Computed values

PBEsol run on YCo3B2 [P6/mmm] finished: directionally averaged linear coefficient of thermal expansion (CTE) at 300 K = 7.587 10⁻⁶/K, mode-averaged Grüneisen parameter at T = 300 K = 1.555, molar heat capacity at constant pressure and 300 K = 126.54 J/(mol K), entropy at 298.15 K = 131.16 J/(mol K)
PET-OMAD-S (machine-learned potential) run on lithium iodide (LiI) [Fm-3m] finished: directionally averaged linear coefficient of thermal expansion (CTE) at 300 K = 36.87 10⁻⁶/K, mode-averaged Grüneisen parameter at T = 300 K = 1.560, molar heat capacity at constant pressure and 300 K = 50.26 J/(mol K), entropy at 298.15 K = 83.52 J/(mol K); vs observed: linear thermal expansion coefficient 58 10⁻⁶/K (273 K), Grüneisen parameter 2.22 (298.15 K, thermodynamic), heat capacity 50.197 J/(mol K) (298.15 K, from polynomial fit to data), standard entropy 86.8 J/(mol K) (298.15 K, evaluated compilation)
PET-OMAD-S (machine-learned potential) run on Ti2FeRe [P4/mmm] finished: directionally averaged linear coefficient of thermal expansion (CTE) at 300 K = 7.659 10⁻⁶/K, mode-averaged Grüneisen parameter at T = 300 K = 1.665, molar heat capacity at constant pressure and 300 K = 92.36 J/(mol K), entropy at 298.15 K = 110.92 J/(mol K)
PET-OMAD-S (machine-learned potential) run on rock-salt potassium fluoride (KF) finished: directionally averaged linear coefficient of thermal expansion (CTE) at 300 K = 38.22 10⁻⁶/K, mode-averaged Grüneisen parameter at T = 300 K = 1.715, molar heat capacity at constant pressure and 300 K = 50.20 J/(mol K), entropy at 298.15 K = 68.34 J/(mol K); vs observed: linear thermal expansion coefficient 34.8 10⁻⁶/K (300 K), Grüneisen parameter 1.5, heat capacity 49 J/(mol K) (300 K), standard entropy 66.6 J/(mol K) (298.15 K, evaluated compilation)
LDA run on rock-salt rubidium chloride (RbCl) [Fm-3m] finished: directionally averaged linear coefficient of thermal expansion (CTE) at 300 K = 28.05 10⁻⁶/K, mode-averaged Grüneisen parameter at T = 300 K = 1.482, molar heat capacity at constant pressure and 300 K = 50.60 J/(mol K), entropy at 298.15 K = 90.26 J/(mol K); vs observed: linear thermal expansion coefficient 36 10⁻⁶/K (NaCl type), Grüneisen parameter 1.57 (NaCl structure, 298 K, thermal expansion data), heat capacity 51.6 J/(mol K) (rock salt, 298 K), standard entropy 95.9 J/(mol K) (298.15 K, evaluated compilation)
PBE run on fcc zirconium (Zr) finished: directionally averaged linear coefficient of thermal expansion (CTE) at 300 K = 7.998 10⁻⁶/K, mode-averaged Grüneisen parameter at T = 300 K = 1.195, molar heat capacity at constant pressure and 300 K = 25.60 J/(mol K), entropy at 298.15 K = 43.58 J/(mol K); vs observed: Zr (P63/mmc): Grüneisen parameter 1.09, standard entropy 9.2 cal/(mol K) (298 K); Zr (hcp, P63/mmc): linear thermal expansion coefficient 5.9 10⁻⁶/K (293 to 313 K); Zr (α (hexagonal), P63/mmc): heat capacity 25.4 J/(mol K)
PBEsol run on body-centered cubic niobium (Nb), at 3 GPa finished: directionally averaged linear coefficient of thermal expansion (CTE) at 300 K = 6.596 10⁻⁶/K, mode-averaged Grüneisen parameter at T = 300 K = 1.591, molar heat capacity at constant pressure and 300 K = 24.97 J/(mol K), entropy at 298.15 K = 34.94 J/(mol K); vs observed: Nb (Im-3m) at ambient pressure: linear thermal expansion coefficient 7.2 10⁻⁶/K, Grüneisen parameter 1.68 (at normal volume (V/V0 = 1)); Nb (bcc, Im-3m) at ambient pressure: heat capacity 24.6 J/(mol K) (298.15 K), standard entropy 36.5 J/(mol K) (298 K, uncertain)
PET-OMAD-S (machine-learned potential) run on L10 CuPd finished: directionally averaged linear coefficient of thermal expansion (CTE) at 300 K = 14.23 10⁻⁶/K, mode-averaged Grüneisen parameter at T = 300 K = 2.368, molar heat capacity at constant pressure and 300 K = 48.80 J/(mol K), entropy at 298.15 K = 70.22 J/(mol K)
PBEsol run on rock-salt CaO [Fm-3m] finished: directionally averaged linear coefficient of thermal expansion (CTE) at 300 K = 11.83 10⁻⁶/K, mode-averaged Grüneisen parameter at T = 300 K = 1.599, molar heat capacity at constant pressure and 300 K = 42.88 J/(mol K), entropy at 298.15 K = 40.20 J/(mol K); vs observed: linear thermal expansion coefficient 13.8 10⁻⁶/K (273 to 1973 K), Grüneisen parameter 1.35 (300 K), heat capacity 42.8 J/(mol K) (lime, 298 K), standard entropy 38.1 J/(mol K) (lime, 298.15 K)
PBEsol run on Ta2VB6 [R-3m] finished: directionally averaged linear coefficient of thermal expansion (CTE) at 300 K = 6.074 10⁻⁶/K, mode-averaged Grüneisen parameter at T = 300 K = 1.800, molar heat capacity at constant pressure and 300 K = 147.69 J/(mol K), entropy at 298.15 K = 128.88 J/(mol K)
PBEsol run on CsCl-type LaCd [Pm-3m], at 2 GPa finished: directionally averaged linear coefficient of thermal expansion (CTE) at 300 K = 7.456 10⁻⁶/K, mode-averaged Grüneisen parameter at T = 300 K = 0.864, molar heat capacity at constant pressure and 300 K = 51.04 J/(mol K), entropy at 298.15 K = 102.84 J/(mol K)
PBE run on zinc-blende ZnSe [F-43m] finished: directionally averaged linear coefficient of thermal expansion (CTE) at 300 K = 8.620 10⁻⁶/K, mode-averaged Grüneisen parameter at T = 300 K = 0.882, molar heat capacity at constant pressure and 300 K = 47.88 J/(mol K), entropy at 298.15 K = 74.40 J/(mol K); vs observed: linear thermal expansion coefficient 7 10⁻⁶/K (cubic), Grüneisen parameter 0.75 (high-temperature value, thermal expansion), heat capacity 49 J/(mol K) (polycrystal, CVD), standard entropy 71.94 J/(mol K) (α, 298.15 K)